* Ti-Mn-Pt-Ga compound TiMn2Pt4Ga [Cmmm]: PBE V/N 14.9 Å^3/atom
* KCuTe (potassium copper telluride) [P63/mmc]: r2SCAN V/N 28.6 Å^3/atom; vs experiment: volume = 28.57 Å³/atom (diffraction)
* CuCoP2S6 [P-31c]: r2SCAN+rVV10 V/N 18.3 Å^3/atom
* LaCoO(BO3) [Pm]: r2SCAN V/N 12.1 Å^3/atom
* NaNCO [R3m], at 2.5 GPa: r2SCAN V/N 12.8 Å^3/atom; vs experiment: NaNCO (R3m) at ambient pressure: volume = 13.93 Å³/atom (diffraction)
* pyrochlore scandium disilicate: r2SCAN V/N 9.1 Å^3/atom; vs experiment: Sc2Si2O7 (C2/m): volume = 11.47 Å³/atom (diffraction)
* K4PbMnTe4 (potassium lead manganese telluride) [I-4]: PBE V/N 44.7 Å^3/atom
* La3Co2Sn4Sb3 (lanthanum cobalt tin antimonide) [Cmmm]: r2SCAN V/N 24.9 Å^3/atom
* Mo-Al compound Mo3Al5 [P4/mmm]: PBEsol V/N 15.0 Å^3/atom
* LiAlGe (lithium aluminum germanide) [P4/nmm]: WC V/N 18.2 Å^3/atom; vs experiment: LiAlGe (F-43m): volume = 17.81 Å³/atom (293 K, diffraction)
* Ba2FeZrO6 (barium iron zirconium oxide) [Fm-3m]: r2SCAN+U V/N 13.6 Å^3/atom
* MgZnSe2 (magnesium zinc selenide) [P-4m2]: PET-OMAD-S (machine-learned potential) V/N 24.2 Å^3/atom
* BiIBrCl [Pnma]: r2SCAN+D3 V/N 36.8 Å^3/atom
* chromium(II) iodide [R-3]: r2SCAN+rVV10 V/N 31.9 Å^3/atom; vs experiment: CrI2 (Cmc21): volume = 33.43 Å³/atom (diffraction)
* niobium phosphide [P-6m2]: PBEsol V/N 15.6 Å^3/atom
* AlBN2 [R3m]: PET-OMAD-S (machine-learned potential) V/N 8.2 Å^3/atom